Computed values

With r2SCAN, we obtain for KAlWO5 in C2/c a convex hull distance ΔE_hull of 79 meV atom⁻¹, an energy of cohesion of 5.93 eV per atom, a crystal density of 5.19 g/cm³ and a formation enthalpy with spin-orbit coupling of -2.595 eV per atom. Calculations on KAuPTe3 in C2/m with r2SCAN+rVV10 yield a convex hull distance ΔE_hull of 96 meV atom⁻¹, an energy of cohesion of 2.95 eV per atom, a crystal density of 5.50 g/cm³ and a formation enthalpy with spin-orbit coupling of -0.306 eV per atom. With r2SCAN+rVV10, we obtain for NaLa2InSe4 in P2/m a convex hull distance ΔE_hull of 77 meV atom⁻¹, an energy of cohesion of 4.64 eV per atom and a crystal density of 5.06 g/cm³. With r2SCAN+U, we obtain for LiSr3FeO6 in R-3c a convex hull distance ΔE_hull of 0.0 meV atom⁻¹ and a crystal density of 4.92 g/cm³. Calculations on beta-sodium vanadium trioxide with r2SCAN yield a convex hull distance ΔE_hull of 10 meV atom⁻¹, an energy of cohesion of 5.35 eV per atom and a crystal density of 2.96 g/cm³. In experiments on it, the density is 2.92 g/cm³ (β, metamunirite, calculated from unit cell, X-ray). Calculations on RhPoBr in C2/m with r2SCAN+rVV10 yield a convex hull distance ΔE_hull of 0.0 meV atom⁻¹, an energy of cohesion of 3.67 eV per atom, a crystal density of 8.38 g/cm³ and a formation enthalpy with spin-orbit coupling of -0.367 eV per atom. Calculations on NaCeSe2 in R-3m with r2SCAN+rVV10 yield a convex hull distance ΔE_hull of 0.0 meV atom⁻¹, an energy of cohesion of 4.67 eV per atom and a crystal density of 4.86 g/cm³. With r2SCAN+U+rVV10, we obtain for CoCl2·6H2O in C2/m a convex hull distance ΔE_hull of 0.0 meV atom⁻¹ and a crystal density of 2.04 g/cm³. Experiment gives it a density of 1.924 g/cm³ (298 K). With r2SCAN+rVV10, we obtain for RbPuSnCl6 in P312 a convex hull distance ΔE_hull of 74 meV atom⁻¹, an energy of cohesion of 3.76 eV per atom, a crystal density of 3.59 g/cm³ and a formation enthalpy with spin-orbit coupling of -1.977 eV per atom. With r2SCAN+rVV10, we obtain for K2PbGeCl6 in R3 a convex hull distance ΔE_hull of 61 meV atom⁻¹, an energy of cohesion of 3.30 eV per atom, a crystal density of 3.14 g/cm³ and a formation enthalpy with spin-orbit coupling of -1.587 eV per atom. Calculations on Rb2Ti(IO3)6 in R-3 with r2SCAN yield a convex hull distance ΔE_hull of 0.0 meV atom⁻¹, an energy of cohesion of 3.31 eV per atom, a crystal density of 4.83 g/cm³ and a formation enthalpy with spin-orbit coupling of -0.890 eV per atom. With r2SCAN, we obtain for AgCd3Zr3F20 in P63/m a convex hull distance ΔE_hull of 14 meV atom⁻¹, an energy of cohesion of 4.73 eV per atom and a crystal density of 4.49 g/cm³. With r2SCAN+rVV10, we obtain for Bi4SiTe7 in P-3m1 a convex hull distance ΔE_hull of 76 meV atom⁻¹, an energy of cohesion of 2.88 eV per atom, a crystal density of 7.34 g/cm³ and a formation enthalpy with spin-orbit coupling of -0.107 eV per atom. With r2SCAN+rVV10, we obtain for C11H17N3O3 in Pc a convex hull distance ΔE_hull of 124 meV atom⁻¹, an energy of cohesion of 4.65 eV per atom and a crystal density of 1.47 g/cm³. Calculations on GaTaBr6 in C2/m with r2SCAN+rVV10 yield a convex hull distance ΔE_hull of 73 meV atom⁻¹, an energy of cohesion of 3.43 eV per atom, a crystal density of 4.87 g/cm³ and a formation enthalpy with spin-orbit coupling of -0.898 eV per atom. With r2SCAN, we obtain for Ba3GeO5 in P4/ncc a convex hull distance ΔE_hull of 0.0 meV atom⁻¹, an energy of cohesion of 5.43 eV per atom and a crystal density of 5.96 g/cm³. As measured, Ba3GeO5 (tetragonal) has a density of 5.79 g/cm³. Calculations on ZnIr2Te4 in Fd-3m with r2SCAN+rVV10 yield a convex hull distance ΔE_hull of 48 meV atom⁻¹, an energy of cohesion of 4.17 eV per atom, a crystal density of 9.10 g/cm³ and a formation enthalpy with spin-orbit coupling of -0.305 eV per atom. Calculations on C16H17NO2S in P21 with r2SCAN+rVV10 yield a convex hull distance ΔE_hull of 207 meV atom⁻¹, an energy of cohesion of 4.88 eV per atom and a crystal density of 1.38 g/cm³. With r2SCAN, we obtain for CmSiBO5 in P31 a convex hull distance ΔE_hull of 0.0 meV atom⁻¹, an energy of cohesion of 6.75 eV per atom, a crystal density of 6.87 g/cm³, a net magnetic moment of 2.33 μB per formula unit and a formation enthalpy with spin-orbit coupling of -3.133 eV per atom. Calculations on Li2BaSrAsP in P3m1 with r2SCAN yield a convex hull distance ΔE_hull of 9 meV atom⁻¹, an energy of cohesion of 3.37 eV per atom and a crystal density of 3.87 g/cm³. With r2SCAN, we obtain for Na2ReO3 in P63/mcm a convex hull distance ΔE_hull of 0.0 meV atom⁻¹, an energy of cohesion of 4.88 eV per atom, a crystal density of 5.76 g/cm³ and a formation enthalpy with spin-orbit coupling of -1.834 eV per atom. Calculations on Ra2CaUO6 in C2/m with r2SCAN yield a convex hull distance ΔE_hull of 0.0 meV atom⁻¹, an energy of cohesion of 6.09 eV per atom, a crystal density of 8.09 g/cm³ and a formation enthalpy with spin-orbit coupling of -3.363 eV per atom. Calculations on CdBeS2 in I-42d with r2SCAN yield a convex hull distance ΔE_hull of 36 meV atom⁻¹, an energy of cohesion of 3.67 eV per atom and a crystal density of 4.04 g/cm³. With r2SCAN+rVV10, we obtain for Cs2TlIBr2 in I4/mmm a convex hull distance ΔE_hull of 51 meV atom⁻¹, an energy of cohesion of 2.95 eV per atom, a crystal density of 4.63 g/cm³ and a formation enthalpy with spin-orbit coupling of -1.532 eV per atom. With r2SCAN+rVV10, we obtain for AgInTe2 in Pna21 a convex hull distance ΔE_hull of 6 meV atom⁻¹, an energy of cohesion of 3.03 eV per atom, a crystal density of 5.93 g/cm³ and a formation enthalpy with spin-orbit coupling of -0.313 eV per atom. Measurements on AgInTe2 (I-42d) find a cohesive energy of 2.68 eV per atom (mass spectrometry) and a formation enthalpy of -115 kJ/mol (at 298 K, by electromotive force measurements). Measurements on AgInTe2 (chalcopyrite, I-42d) find a density of 6.12 g/cm³ (X-ray). With r2SCAN, we obtain for K2NaAgF6 in Fm-3m a convex hull distance ΔE_hull of 0.0 meV atom⁻¹, an energy of cohesion of 3.44 eV per atom and a crystal density of 3.50 g/cm³. With r2SCAN+U+rVV10, we obtain for MgCrCl4 in C2/c a convex hull distance ΔE_hull of 9 meV atom⁻¹ and a crystal density of 2.71 g/cm³. With r2SCAN+rVV10, we obtain for C20H26Cl4F2N8P4 in P-1 a convex hull distance ΔE_hull of 226 meV atom⁻¹, an energy of cohesion of 4.55 eV per atom and a crystal density of 1.72 g/cm³. Calculations on NpO(SO4) in C2/c with r2SCAN yield a convex hull distance ΔE_hull of 0.0 meV atom⁻¹, an energy of cohesion of 5.45 eV per atom, a crystal density of 5.18 g/cm³ and a formation enthalpy with spin-orbit coupling of -2.370 eV per atom. Calculations on rhombohedral Cr2S3 in R-3 with r2SCAN yield a convex hull distance ΔE_hull of 0.0 meV atom⁻¹, an energy of cohesion of 4.21 eV per atom and a crystal density of 3.86 g/cm³. Measurements on it find a density of 3.77 g/cm³ (rhombohedral). Measurements on Cr2S3 (phase not stated) find a cohesive energy of 4.05 eV per atom (heats of formation). With r2SCAN+rVV10, we obtain for CsUS3 in P63/mmc a convex hull distance ΔE_hull of 23 meV atom⁻¹, an energy of cohesion of 4.81 eV per atom, a crystal density of 4.87 g/cm³ and a formation enthalpy with spin-orbit coupling of -1.630 eV per atom. With r2SCAN+U, we obtain for Ba3CoRu2O9 in Cmcm a convex hull distance ΔE_hull of 0.0 meV atom⁻¹ and a crystal density of 6.63 g/cm³.